Measured properties

composition, source, unit cell volume
"Al2Cu2Bi2S3Cl8 (P63/m, Z = 2, single crystal, single-crystal X-ray diffraction)", experimental, "851.3 Å³, or 25.04 Å³ per atom"
"Cs3CoBr5 (tetragonal, Cs3CoCl5 type, I4/mcm, Z = 4)", experimental, "1403 Å³, or 38.97 Å³ per atom"